{"compound": "Ni₂Sc₃Y₂", "space_group": "C2/m", "method": "r²SCAN", "net magnetization [μB/atom]": 0.0}
{"compound": "F₄LiLu", "space_group": "P2₁/c", "method": "r²SCAN", "net magnetization [μB/atom]": 0.0}
{"compound": "Ge₃Ni₂Y", "space_group": "I4/mmm", "method": "r²SCAN", "net magnetization [μB/atom]": 0.0}
{"compound": "FeO", "space_group": "P-1", "method": "r²SCAN", "net magnetization [μB/atom]": 0.0}
{"compound": "Br₆CeK₂Rb", "space_group": "P2₁/c", "method": "r2SCAN+U", "net magnetization [μB/atom]": 0.1}
{"compound": "HgI₆NpTl₂", "space_group": "R3", "method": "r2SCAN+rVV10", "net magnetization [μB/atom]": 0.3}
{"compound": "N₂TeZr₂", "space_group": "C2/c", "method": "r²SCAN", "net magnetization [μB/atom]": 0.0}
{"compound": "Ca₂Cl₉Cs₃Tl", "space_group": "P-3m1", "method": "r2SCAN+rVV10", "net magnetization [μB/atom]": 0.0}
{"compound": "L21 AlCo₂Ta", "method": "r2SCAN+SOC", "net magnetization [μB/atom]": 0.5, "measured": "saturation moment per atom = 0.375 μB"}
{"compound": "AgCl₄Tc", "space_group": "P-1", "method": "r2SCAN+rVV10", "net magnetization [μB/atom]": 0.0}
{"compound": "LaO₆RuSrZn", "space_group": "P2₁", "method": "r²SCAN", "net magnetization [μB/atom]": 0.0}
{"compound": "Ca₃LiO₆Pt", "space_group": "R-3c", "method": "r²SCAN", "net magnetization [μB/atom]": 0.1}